Calculations on Ta$_3$WC$_2$N$_2$ (space group Cm, #8) (-2.4% equibiaxial strain in (100)) with DFT (PBE) yield a cell length a of 12.65 Å, a unit-cell parameter b of 2.899 Å, a lattice constant c of 5.025 Å, a density ρ of 15.28 g/cm^3, a mean distance to the closest neighbouring atom of 2.195 Å and a smallest first-neighbour distance of carbon of 2.179 Å.
Calculations on LaGeTaO$_6$ (space group P312, #149) with DFT (r2SCAN) yield a d$_h$ of 0.0 pC/N, a maximum shear piezoelectric coefficient of 13.6 pC/N and a k²_max (thickness-shear mode) of 1.7 %.
Calculations on YCd$_4$O(BO$_3$)$_3$ (space group Cm, #8) with DFT (r2SCAN) yield a theoretical E$_{gap}$ of 2.67 eV.
With MACE-MPA-0 (machine-learned potential), we obtain for NaCl-type HfC a volume per atom of 12.6 Å³/atom.
With DFT (r2SCAN), we obtain for Li$_2$CaTiO$_4$ (space group Pmn2$_1$, #31) a volume per atom of 11.8 Å³/atom.
Calculations on the (0001) surface of YOAt (space group R-3m) with HSE06, with the vacuum from r2SCAN+rVV10 yield a surface HSE06 ionisation potential (IP) for the lowest-energy facet of 5.12 eV and a surface electron affinity χ calculated with HSE06 of 2.86 eV.
With DFT (PBEsol), we obtain for TiWHfC (space group P-6m2) a formation energy from the elements of -0.30 eV atom⁻¹.
With DFT (PBE), we obtain for LuBiTeO$_6$ (space group P$\bar{3}$1c, #163) a volume per atom of 14.5 Å³/atom.
With a learned potential, we obtain for NaBi(CO$_3$)$_2$ (space group R$\bar{3}$, #148) an energy above this phase of the lowest-lying other polymorph found by crystal structure prediction (both optimised with a machine-learned force field) of -11 meV per atom.
Calculations on Ba2ScPaO6 (space group Fm-3m, cubic) with r2SCAN+rVV10 yield a minimum optical phonon frequency at q = 0 of -106 cm-1 and a max. Gamma-point phonon frequency (incl. LO/TO splitting) of 787 cm-1.
As measured, LiBO2 (P21/c) has a volume of 9.26 Å³/atom (diffraction). With DFT (r2SCAN), we obtain for LiBO$_2$ (space group P2$_1$/c, #14) a volume per atom of 9.2 Å³/atom.
Experiment gives KYS2 (R-3m) an optical gap of 4.01 eV (at room temperature, from photoluminescence excitation spectra, on an Eu-doped single crystal). Calculations on KYS2 (space group R-3m) with DFT (PBEsol) yield a theoretical E$_{gap}$ of 2.17 eV.
Calculations on Lu$_2$CI$_2$ (space group P$\bar{3}$m1, #164) with r2SCAN+rVV10 yield a volume per atom of 25.2 Å³/atom.
Calculations on BaNi2P2 (space group I4/mmm) with DFT (r2SCAN) yield a formation energy from the elements of -0.89 eV atom⁻¹.
With HSE06@PBE, we obtain for InAlO$_3$ (space group R3m, #160) (-0.75% equibiaxial strain in (10$\bar{1}$0)) a theoretical E$_{gap}$ of 3.66 eV.
Calculations on PbGa$_2$Sb$_2$O$_7$ (space group R32, #155) with DFT (r2SCAN) yield a volume per atom of 17.1 Å³/atom.
With HSE06@PBE, we obtain for BeBr2 (space group Ibam) a theoretical E$_{gap}$ of 6.53 eV.
Measurements on SnSb2Te4 (R-3m) find a formation enthalpy of -140.4 kJ/mol (298 K, EMF). Calculations on SnSb$_2$Te$_4$ (space group R3m, #160) with r2SCAN+rVV10 yield a formation energy from the elements of -0.17 eV atom⁻¹.
Calculations on RbF·H$_2$O (space group Pnma, #62) with hybrid DFT (HSE06) yield a theoretical minimum direct energy gap of 7.50 eV.
Measurements on CaTa4O11 (P6322) find a band gap of 4.4 eV (powder). With hybrid DFT (HSE06), we obtain for CaTa4O11 (space group P6322) a theoretical E$_{gap}$ of 5.16 eV.
With WC+SOC, we obtain for B2 RuAl (space group Pm-3m) (at 3 GPa) a density of electronic states g(E) within roughly 0.2 eV on either side of the Fermi level of 0.749 states/eV per atom and an average electron speed at the Fermi level of 5.717 10⁵ m/s.
With DFT (r2SCAN), we obtain for SrPa$_2$O$_6$ (space group Cmmm, #65) a density ρ of 8.80 g/cm^3, a ΔE vs. competing phases of 36 meV per atom and a cohesive energy of 7.32 eV atom⁻¹.
With PBEsol+DMFT at 600 K, we obtain for Sr$_2$CrTcO$_6$ (space group I4/m, #87) (double counting: following, kelvin: 600) a minimum of the magnetic-ion character at the VBM and at the CBM (DMFT, 0 if gapless or if the gap is set by a wide band) of 0.0 %.
With a learned potential, Reuss's bound at 300 K, on a structure that the potential relaxed and DFT didn't, we obtain for Ni$_4$AlB$_4$ (space group Immm, #71) a bulk modulus in the Reuss approximation at 300 K computed with a machine-learned force field of 207.6 GPa.